Within GW (G₀W₀@PBE), AlSb [F-43m] (+5.4% shear strain between [001] and [110]) is found to have a calculated smallest direct gap of 1.984 eV. When unstrained AlSb (F-43m) is measured, the smallest direct gap is 2.3 eV.
LiBrO3·H2O [P1] (gap: HSE06, wavelength: 589, thickness: 500) was studied in r2SCAN with independent particles and HSE06's gap, where its electronic permittivity by independent particles equals 2.96.
Within GGA-PBE, NaMg2MnO4 [P4/mbm] is found to have a volume of 10.2 Å³ per atom.
Within GGA-PBEsol, TaSi3C4 [P3m1] (remark: doubtful) is found to have a resistivity from phonons at 300 K (in the basal plane) of 164.2 μΩ cm, a resistivity from phonons at 300 K (along c) of 953.5 μΩ cm, an electron-phonon coupling constant λ of 0.917 and an electrons' mean free path at 300 K of 1.373 nm.
Within r²SCAN, Y2Rh3Ge5 [Ibam] is found to have a density of 7.96 g/cm³, an energy above competing phases of -1 meV/atom, a cohesive energy of 5.23 eV/atom and a states at Fermi level of 0.46 per eV per atom.
NaYS2 (sodium yttrium sulfide) [R-3m] (pressurized to 2 GPa) was studied in GGA-PBEsol, where its shear modulus (Hill average) equals 35.96 GPa, its Young's modulus (Hill average) equals 89.40 GPa, its elastic constant C11 equals 124.3 GPa, its elastic constant C12 equals 34.79 GPa and its elastic constant C13 equals 34.15 GPa.
Within PET-OMAD-S (machine-learned potential), NaGe2 [P-3m1] is found to have a lowest optical phonon at the zone centre (negative if imaginary) of 120.7 cm⁻¹.
ordered Zr0.5Ti0.5O2 [P2/c] was studied in r2SCAN+rVV10, where its formation energy equals -3.60 eV per atom. When ZrTiO4 (Pbcn) is measured, the formation enthalpy is -2024.1 kJ/mol (298 K).
stannite CuZn2GaS4 (uniaxial [001] strain of +1%) was studied in GGA-PBEsol (remark: doubtful), where its static dielectric constant equals 9.9.
Within r2SCAN+D4, Si2NH7 [P21] is found to have a volume of 11.1 Å³ per atom.
Within GGA-PBEsol, CaZn2P2 [P-3m1] ((0001) biaxial strain, ε = -2%) is found to have a static dielectric constant of 18.6.
NaAcPd2 [Fm-3m] was studied in r²SCAN, where its density equals 8.13 g/cm³, its cohesive energy equals 3.64 eV/atom and its states at Fermi level equals 0.306 per eV per atom.
Within GGA-PBE, Sc3NiSi3 [C2/m] is found to have a formation energy of -0.87 eV per atom.
Within LDA, ordered Sn0.5Si0.5O2 [I41md] is found to have a hole mass (harmonic mean over directions) of 1.349 m_e.
Within r²SCAN, cristobalite-type boron arsenate is found to have a mean electron effective mass of 0.67 electron masses.
Ir3Ag [P4/mmm] was studied in PET-OMAD-S (machine-learned potential), where its bulk modulus equals 257 GPa.
Within r²SCAN, V3WB4 [Amm2] is found to have a density of 8.45 g/cm³, an energy above competing phases of -3 meV/atom, a cohesive energy of 6.66 eV/atom and a states at Fermi level of 0.36 per eV per atom.
Within MACE-MPA-0 (machine-learned potential), cubic boron arsenide (uniaxial [111] strain of +4.5%) is found to have a volume of 14.2 Å³ per atom. In experiments on unstrained BAs (F-43m), the volume is 13.63 Å³/atom (diffraction).
HfSiC2 [P-4m2] (-2% uniaxial strain along [100]) was studied in GGA-PBEsol, where its calculated band gap equals 0.00 eV.
Within r2SCAN+U, Sr3Fe4O7 [Cmmm] is found to have a net magnetic moment of 0.00 μB per atom.
Li2Re2CN2 [P63/mmc] was studied in r²SCAN, where its density equals 9.22 g/cm³, its energy above competing phases equals 236 meV/atom, its cohesive energy equals 5.37 eV/atom and its states at Fermi level equals 0.18 per eV per atom.
AgCo(SO4)2 [P-1] was studied in r2SCAN+U, where its calculated least direct gap equals 0.45 eV.
Within LDA, LiCdP [F-43m] (lattice parameters set to LiZnP values) is found to have a calculated smallest direct gap of 1.216 eV. Experimentally, unstrained LiCdP (half-Heusler, F-43m) has a band gap of 1.3 eV.
rhombohedral BaTiO3 [R3m] (-3% uniaxial strain along [0001]) was studied in GGA-PBEsol, where its lowest optical phonon at the zone centre (negative if imaginary) equals 119.9 cm⁻¹.
HfO2 [P42/nmc] (+3% shear strain between [001] and [100]) was studied in GGA-PBEsol, where its mean electronic relative permittivity equals 5.126. Experimentally, unstrained HfO2 (phase not stated) has an electronic permittivity of 4 (refractive index squared).
Within optB88-vdW, Li2PtAl [F-43m] (remark: without LO-TO splitting) is found to have a highest zone-center phonon frequency of 440 cm⁻¹.
Within a test of r2SCAN+U's magnetic order (no splitting calculated), LiFeO3 [R3c] is found to have a mean altermagnetic splitting in HSE06 of 0.000 eV.
FeSi-type PtGa was studied in r²SCAN, where its resistivity at 300 K equals 28.3 μΩ cm.
Within r²SCAN, Ca2Ge2F [C2/m] is found to have a density of 3.84 g/cm³, a cohesive energy of 4.24 eV/atom and a states at Fermi level of 0.17 per eV per atom.
Within PET-OMat-S (machine-learned potential), TiTaN2 [P-6m2] is found to have a volume of 10.2 Å³ per atom.
BaAs2 [C2/c] was studied in r2SCAN+rVV10, where its net magnetic moment equals 0.00 μB per atom.
NaNS3 [R-3c] was studied in GGA-PBEsol, where its elastic constant C33 equals 13.20 GPa, its elastic constant C44 equals 7.96 GPa, its Poisson's ratio (Hill average) equals 0.311, its longitudinal speed of sound in a polycrystal equals 3.670 km/s, its transverse speed of sound in a polycrystal equals 1.923 km/s and its elastic Debye temperature equals 242.9 K.